Computed values

KI in Fm-3m
functional: LDA
remark: without LO-TO splitting
highest optical phonon frequency at Γ: 115 cm^-1
measured: KI (Fm-3m): highest zone-centre phonon 101 cm⁻¹ (film, far-infrared transmission)

BaEuAu2As2 in P-3m1
functional: r2SCAN+rVV10
electronic density of states N(EF) with SO coupling: 0.14 per eV per atom

cubic As₄Hf₃Ni₃ in I4̄3d, cubic
functional: r²SCAN
B0: 156 GPa

tetragonal Li₃O₄Ta in I4/mmm, tetragonal
functional: r²SCAN
electron effective mass m*: 0.52 m_e

Pmmn Cu3Ge(100) on P42/mnm TiO2(101)
functional: r2SCAN+rVV10
shortest nearest-neighbour distance across the interface: 1.96 Å
interface dipole: 0.171 eV

Sc4BiSb2As in P2/m
functional: r²SCAN
E_f: -1.13 eV per atom

FeSi4As4 in P1
functional: r²SCAN
powder SHG coefficient: 20.7 pm/V
maximum SHG coefficient d for parallel pump and harmonic polarizations: 32.5 pm/V
Miller's ratio: 0.006 pm/V

43.6Al₂O₃–27.4B₂O₃–29.1ZrO₂ glass (mol%)
functional: r2SCAN with HSE06's shift
remark: a learned potential made the glass
calculated Tauc gap: 5.642 eV
real part of the refractive index at 633 nm: 1.733